| Compound | Space group | Case | Theory | Remark | Result | measured |
|---|---|---|---|---|---|---|
| C20H14N2 | P-1 | - | HSE06+D3 | - | unit cell dimension a 5.705 Å; cell length b 8.853 Å; unit-cell edge length c 13.09 Å; crystallographic density D$_x$ 1.431 g/cm3; mean NN distance 1.143 Å; minimum first-shell coordination distance d$_{min}$ of C 1.082 Å | a = 5.75, b = 8.853, c = 13.142 Å (single crystal, 293 K, single-crystal X-ray diffraction, on the paper's own axes) |
| Ni2CoSb | P4/mmm | - | DFT-r2SCAN | metallic, and in good metals electrons carry most of the heat | B/G 2.07; P-wave velocity V$_P$ 5.50 km/s; S-wave velocity V$_S$ 2.98 km/s; average sound velocity 3.33 km/s; θ$_D$ 425 K; minimum lattice contribution to the thermal conductivity 1.2 W/(m K) | - |
| triclinic BC$_9$N$_2$Br$_2$Cl$_5$F$_2$ | P$\bar{1}$ | - | r²SCAN+rVV10 | - | per-atom electron population of the occupied Br(4p) states 4.9; bromine 4p band centre (filled states only, valence band top at zero) -2.84 eV; per-atom electron population of the occupied Cl(3p) states 5.0; chlorine 3p band centre (filled states only, valence band top at zero) -3.84 eV; per-atom electron population of the occupied F(2p) states 5.5; fluorine 2p band centre (filled states only, valence band top at zero) -4.76 eV | - |
| tetragonal Zr-Fe-Ir compound Zr$_3$Fe$_2$Ir | P4/mmm | - | DFT-r2SCAN | - | imaginary dielectric function ε$_2$ (interband only) at 3 eV 17; imaginary dielectric function ε$_2$ (interband only) at 5 eV 14 | - |
| MgNiAgIn | F-43m | - | DFT-r2SCAN | - | bulk elastic modulus 99 GPa | - |
| Ga34Ge3S35 | Cm | - | HSE06+D3 | - | magnetic moment 0.00 Bohr magnetons per atom | - |
| orthorhombic TaWMo$_2$Si$_8$ (tantalum tungsten molybdenum silicide) | Pmmm | - | PET-OMat-S (machine-learned potential) | - | formation energy from the elements -0.43 eV atom⁻¹ | - |
| MnTa2O6 | Pbcn | - | r²SCAN+U | - | average vibrational frequency of the manganese atoms 187 cm-1; average vibrational frequency of the tantalum atoms 181 cm-1; average vibrational frequency of the oxygen atoms 461 cm-1 | - |
| tetragonal Ba-Mg-Ga compound BaMg$_9$Ga$_2$ | I4$_1$/amd | - | DFT-r2SCAN | - | hyperbolic bandwidth 0.00 eV; average interband ε₂ between 800 and 2500 nm 64 | - |
| HfRh4Zn2Ge | P4/mmm | - | DFT-r2SCAN | - | R at λ = 450 nm 50 %; R at λ = 550 nm 53 %; R at λ = 633 nm 47 %; R at λ = 650 nm 47 % | - |
| triclinic KSb$_2$Cl$_7$ | P$\bar{1}$ | - | r²SCAN+rVV10 | - | conduction-band effective mass 1.60 m0 | - |
| rhombohedral Ga$_2$Ti$_5$N$_3$ (gallium titanium nitride) | R$\bar{3}$m | (01$\bar{1}$8)-oriented surface | DFT-r2SCAN | - | work function 3.43 eV | - |
| orthorhombic Ni$_4$AlGe (nickel aluminum germanide) | Pmc2$_1$ | - | DFT-r2SCAN | metallic, and in good metals electrons carry most of the heat | B/G 2.62; P-wave velocity V$_P$ 5.96 km/s; S-wave velocity V$_S$ 3.00 km/s; average sound velocity 3.36 km/s; θ$_D$ 446 K; minimum lattice contribution to the thermal conductivity 1.3 W/(m K) | - |
| orthorhombic Rb$_2$VO$_2$F$_3$ | Pnma | - | DFT-r2SCAN | - | average Bader volume of Rb 24.1 Å^3; average Bader volume of V 6.6 Å^3; average Bader volume of O 16.3 Å^3; average Bader volume of F 14.0 Å^3 | - |
| triclinic Sr$_2$Cu(SeO$_3$)$_3$ | P$\bar{1}$ | - | r²SCAN+U | - | max. atomic moment 0.68 μ_B; spontaneous magnetization 0.00 T; FM stabilisation energy against the most favourable competing order -5 meV per magnetic atom | - |
| orthorhombic Y$_2$ZrTaAs$_2$ (yttrium zirconium tantalum arsenide) | Immm | - | HSE12 | - | electronic DOS in a window of about ±0.4 eV centered on the Fermi energy 0.587 states/eV per atom; mixing energy relative to YZrAs and YTaAs in the I4/mmm structure 16.77 meV per atom | - |
| monoclinic Tl$_3$YPu$_2$Se$_6$ (thallium yttrium plutonium selenide) | C2/m | - | r²SCAN+rVV10 | - | spacing between the uppermost valence band and the next one of like spin 0.00 eV | - |
| Cs3Mn3V4O16 | P-1 | - | r²SCAN+U | - | average Cs Bader charge 0.91 e; average Mn Bader charge 1.87 e; average V Bader charge 2.27 e; average O Bader charge -1.09 e | - |
| MnNiPdSe6 | P312 | - | DFT-HSE06 | not the ground state; doubtful: it includes the strain energy of another functional's geometry | formation energy from the elements -0.35 eV atom⁻¹ | - |
| tetragonal V-Co-Zn compound VCo$_5$Zn$_2$ | I4/mmm | - | DFT-PBEsol | - | unit cell dimension a 3.592 Å; unit-cell edge length c 13.47 Å | - |
| MgGa2Al | Pnma | - | DFT-r2SCAN | - | R at λ = 450 nm 81 %; R at λ = 550 nm 78 %; R at λ = 633 nm 76 %; R at λ = 650 nm 76 % | - |
| cubic ordered In$_{0.875}$Al$_{0.125}$As | F$\bar{4}$3m | In-site vacancy, site 4a at 0 0 0 | DFT-HSE06 | - | (0/+1) defect level above the top of the valence band 0.69 eV; (0/+1) defect level below the bottom of the conduction band 0.00 eV | - |
| orthorhombic SrAu$_2$P$_4$ (strontium gold phosphide) | Fddd | - | DFT-r2SCAN | - | first-neighbor distance r(P–P) 2.21 Å; nearest-neighbour bond length d(Au–P) 2.35 Å; nearest-neighbour bond length d(Sr–Au) 3.28 Å | - |
| orthorhombic ordered Sc$_{0.75}$In$_{0.25}$N | Cmmm | - | DFT-PBEsol | - | lowest optical phonon frequency at Γ (imaginary shown as negative) 136.1 cm-1; lattice thermal conductivity at room temperature, averaged over x, y and z 14.65 W/(m K); isotopically pure lattice thermal conductivity κ$_{pure}$ at room temperature, averaged over x, y and z 14.66 W/(m K) | - |